Calculated properties

With r2SCAN, we obtain for A15 Mo3Sn (Pm-3n) an electronic density of states near the Fermi level (within about 0.2 eV) of 0.556 states/eV per atom.

Calculations on Nb4Au (Fmmm) with r2SCAN yield an electronic density of states near the Fermi level (within about 0.2 eV) of 0.880 states/eV per atom.

With r²SCAN+D3(BJ), we obtain for rock-salt ZrN (Fm-3m) (+3% biaxial strain in the (111) plane) an electronic density of states near the Fermi level (within about 0.2 eV) of 0.319 states/eV per atom, an average Fermi velocity of 10.24 10⁵ m/s, a direction-averaged Drude plasma frequency of 8.583 eV, a basal-plane Drude plasma energy ħω_p of 8.526 eV, a Drude plasma energy ħω_p along the c axis of 8.695 eV and a direction-averaged ρλ of 7.061 10⁻¹⁶ Ω m². In the lab, ZrN (Fm-3m) shows a plasma energy of 7.66 eV (film, 295 K, Drude-Lorentz fit to published optical spectra) and a plasma energy of 8.07 eV (at room temperature, by spectroscopic ellipsometry, on an epitaxial film).

Calculations on Ti4CoPt (P4/mmm) with r2SCAN yield an electronic density of states near the Fermi level (within about 0.2 eV) of 0.580 states/eV per atom, a spin polarization around the Fermi energy of 3.99 %, a GH of 73.70 GPa, a VRH Young's modulus of 190.9 GPa, an elastic stiffness constant C11 of 243.5 GPa and an elastic stiffness constant C12 of 99.77 GPa.

With r2SCAN, we obtain for Te2Tl (C2/m, No. 12) an electronic density of states near the Fermi level (within about 0.2 eV) of 0.161 states/eV per atom.

Calculations on AuCuTi4 (P4/mmm, No. 123) with OFR2 yield an electronic density of states near the Fermi level (within about 0.2 eV) of 0.549 states/eV per atom.

Calculations on kotulskite (PdTe) (P63/mmc) (+1.2% uniaxial strain along [1-100]) with r²SCAN+rVV10 yield an electronic density of states near the Fermi level (within about 0.2 eV) of 0.508 states/eV per atom, an average Fermi velocity of 5.805 10⁵ m/s, a strain-induced change in total energy of 0.498 meV atom⁻¹ and a uniaxial stress (tension positive) of 0.659 GPa.

With r2SCAN, we obtain for C2Ge3 (Imm2, No. 44) an electronic density of states near the Fermi level (within about 0.2 eV) of 0.049 states/eV per atom.

Calculations on Cr3Pt5 (P4/mmm, No. 123) (at the lattice parameters of V3Pt5) with PBEsol yield an electronic density of states near the Fermi level (within about 0.2 eV) of 1.039 states/eV per atom, a spin polarization around the Fermi energy of 6.47 % and a largest atomic spin magnetic moment of 0.430 Bohr magnetons.

Calculations on CaPdCuGe2 (I-4m2) with LDA yield an electronic density of states near the Fermi level (within about 0.2 eV) of 0.447 states/eV per atom.

With TM, we obtain for AlCu4GaMnZn (P4/mmm, No. 123) (at the lattice parameters of MnCu4ZnInGa) an electronic density of states near the Fermi level (within about 0.2 eV) of 0.356 states/eV per atom, a spin polarization around the Fermi energy of -20.79 % and a largest atomic spin magnetic moment of 3.542 Bohr magnetons.

With HSE06, we obtain for the (110) AsNb2Ta surface (I-4, No. 82) (film thickness 14.5 Å) an electronic density of states near the Fermi level (within about 0.2 eV) of 0.551 states/eV per atom.

Calculations on the (100) surface of SrMg2PtGa (I4mm) (8.7 Å film) with HSE06 yield an electronic density of states near the Fermi level (within about 0.2 eV) of 0.443 states/eV per atom.

With r2SCAN, we obtain for ScSi2 (scandium disilicide) (Cmcm, No. 63) an electronic density of states near the Fermi level (within about 0.2 eV) of 0.361 states/eV per atom.

With optB88-vdW, we obtain for Pd7Te (Fm-3m, No. 225) an electronic density of states near the Fermi level (within about 0.2 eV) of 1.451 states/eV per atom.

With r2SCAN, we obtain for AsCuFeS6Sb (R3, No. 146) an electronic density of states near the Fermi level (within about 0.2 eV) of 0.392 states/eV per atom, a spin polarization around the Fermi energy of -21.48 % and a largest atomic spin magnetic moment of 0.800 Bohr magnetons.